BaSiF6 (R-3m): calculated and measured properties

Formation energy. Calculations give -3.864 eV/atom with PET-MAD-S 1.6 (machine-learned potential), -3.856 eV/atom with r²SCAN+U, -3.715 eV/atom with vdW-DF2, -3.581 eV/atom with GGA-PBEsol, -3.518 eV/atom with GGA-PBE, -3.841 eV/atom with r²SCAN+SOC, -3.72 eV/atom with PBE0, -3.892 eV/atom with r²SCAN+rVV10, -3.656 eV/atom with TM, -3.709 eV/atom with HSE, -3.958 eV/atom with r²SCAN0, -3.78 eV/atom with the RPA on formation and cohesion (on r²SCAN's orbitals) and -3.841 eV/atom with r²SCAN. In the lab it is -2894 kJ/mol, or -3.749 eV/atom (formation enthalpy, 298 K) and -2952 kJ/mol, or -3.824 eV/atom (formation enthalpy).

Lattice constant a. Calculations give 7.239 Å with HSE and 7.183 Å with r²SCAN. Measurements give 7.198 Å (180 K), 7.185 Å and 7.18 Å (TlSbF6 type).

Entropy at 300 K. Calculations give 183 J/(K mol BaSiF6) with GGA-PBEsol. In the lab it is 39 cal/(mol K) (standard entropy, 298 K).

Volume. Calculations give 13.72 Å³/atom with GGA-PBE, 13.18 Å³/atom with MS0, 13.32 Å³/atom with HSE, 13.05 Å³/atom with r²SCAN, 13.05 Å³/atom with r²SCAN+SOC, 12.33 Å³/atom with LDA, 13.14 Å³/atom with HISS, 13.31 Å³/atom with PBE0, 13.09 Å³/atom with PET-MAD-S 1.6 (machine-learned potential), 13.8 Å³/atom with vdW-DF2, 13.01 Å³/atom with AFQMC on the volume (with the RPA's size correction), 12.96 Å³/atom with WC, 12.82 Å³/atom with TM and 12.91 Å³/atom with GGA-PBEsol. Measurements give 13.08 Å³/atom (diffraction).

Density. Calculations give 4.23 g/cm³ with GGA-PBE, 4.44 g/cm³ with r²SCAN+U, 4.44 g/cm³ with r²SCAN, 4.353 g/cm³ with HSE, 4.5 g/cm³ with r²SCAN0, 4.53 g/cm³ with r²SCAN+rVV10 and 4.36 g/cm³ with PBE0. Measurements give 4.279 g/cm³ (listed as specific gravity), 4.3 g/cm³, 4.29 g/cm³ (rhombohedral) and 4.28 g/cm³ (294 K).

Lattice constant c. Calculations give 7.018 Å with HSE and 6.979 Å with r²SCAN. In the lab it is 7.02 Å (180 K) and 7.01 Å.